With HSE06, we obtain for OsTlBr$_{6}$ in C2/c a theoretical minimum direct band gap of 1.11 eV. With HSE06, we obtain for ThAg$_{2}$Ba$_{2}$Se$_{5}$ in C2/m a theoretical minimum direct band gap of 1.96 eV, a theoretical SOC-corrected band gap of 1.65 eV and a theoretical min. direct gap (incl. SOC) of 1.94 eV. Calculations on K2MnSnCl6 in P-1 with HSE06 yield a theoretical minimum direct band gap of 3.82 eV and a theoretical SOC-corrected band gap of 3.67 eV. Calculations on RbCr3O8 in C2/m with HSE06 yield a theoretical minimum direct band gap of 3.25 eV. Calculations on Bi2Sn2Te5 in P-3m1 with r²SCAN+rVV10 yield a theoretical minimum direct band gap of 0.58 eV. With HSE06, we obtain for C$_{22}$H$_{16}$N$_{2}$O$_{2}$ in P$\bar{1}$ a theoretical minimum direct band gap of 1.99 eV and a theoretical SOC-corrected band gap of 1.81 eV. With HSE06, we obtain for GaK$_{3}$O$_{3}$ in C2/m a theoretical minimum direct band gap of 4.26 eV, a theoretical SOC-corrected band gap of 4.26 eV, a mass density of 3.09 g/cm3 and an energy above the lowest-energy combination of other phases of -33 meV atom⁻¹. Calculations on lanthanum(III) molybdate in C2/c with r²SCANh yield a theoretical minimum direct band gap of 4.95 eV, a theoretical SOC-corrected band gap of 4.94 eV, a mass density of 4.89 g/cm3 and an energy above the lowest-energy combination of other phases of -7 meV atom⁻¹. In the lab, La2Mo3O12 (C2/c) shows a band gap of 3.6 eV (crystalline La2Mo3O12 with isolated MoO4 tetrahedra, powder, diffuse reflectance) and a density of 4.77 g/cm³ (289 K).